First-principles data

compound, symmetry, case, theory, result, experiment
Hf2FeCo2IrAl2, #115, -, r²SCAN, Hf quadrupolar asymmetry parameter η_Q 0.78; V_zz at the Fe nucleus 0.91 ×10²¹ V/m²; Fe quadrupolar asymmetry parameter η_Q 0.84, -
KSr2Ni2O6, #1, -, r2SCAN+U, compression modulus 105 GPa, -
ScWRu2, #123, -, r²SCAN, "optical dielectric constant (real part, 633 nm) 12; Im(ε) at 633 nm 38", -
Ca2CuWO6, #14, -, r2SCAN+U, magnitude of the Cu quadrupole coupling constant 121 MHz; max. NQR freq. (Cu) 60.4 MHz; V_zz at the W nucleus 12.7 ×10²¹ V/m²; W quadrupolar asymmetry parameter η_Q 0.21, -
KCdBiBr6, #149, -, PET-OMAD-S (machine-learned potential), formation enthalpy -1.1 eV/atom, -
La2IrSn2, C2/m, -, r²SCAN, worst-axis ρ_0λ 43.6 ×10⁻¹⁶ Ω m², -
HfZrNi2Ge4, #99, -, r²SCAN, fractional change in magnetic moment per fractional change in volume 2.27; bulk modulus 134 GPa, -
Sm(IO3)3, #14, -, r²SCAN, electron DOS mass m_de 7.2 mₑ; CB effective density of states at room temperature 4.9e+20 per cm³; CB1–CB2 separation 0.00 eV; hole effective mass m_p* 4.1 mₑ; DOS effective mass m*_DOS (holes) 4.0 mₑ; hole effective density of states (Nv) at room temperature 2e+20 per cm³, -
rutile SnO2, P42/mnm, N on O's site, the study of a defect in HSE06 (with r2SCAN's lattice and size correction), E_A − E_VBM of the defect (HSE06) 2.50 eV; deepest defect transition level measured from the nearer of the VBM and CBM (HSE06) 0.34 eV, -
Cu2SiS3, Imm2, -, r²SCAN, average LO phonon energy 47 meV, -
MgAl2H8, P-3m1, -, r2SCAN+rVV10, energy per unit area required to peel a layer from the bulk 23.8 meV/Å^2; per-atom exfoliation energy 51 meV atom⁻¹; monolayer ionization potential 8.17 eV; monolayer electron affinity 2.76 eV, -
ferberite (FeWO4), #13, -, PBE0, site-resolved spin magnetic moment of Fe 3.42 μ_B, "ordered moment 4.75 μB (for Fe, 30 K, neutron powder diffraction)"